r2SCAN run on CNb (P-6m2, No. 187) finished: volume = 11.6 Å³ per atom [measured: CNb (Fm-3m): volume = 11.16 Å³/atom (diffraction)]